By experiment, one obtains for Na2FeH4C5N6O3 (Pnnm, Z = 4, 11 K, diffraction) a cell volume V of 1127 Å³. Measurements on Co21Cr2B6 (Cr23C6 type (tau), Fm-3m, 116 atoms per cell) yield a cell volume V of 1148 Å³.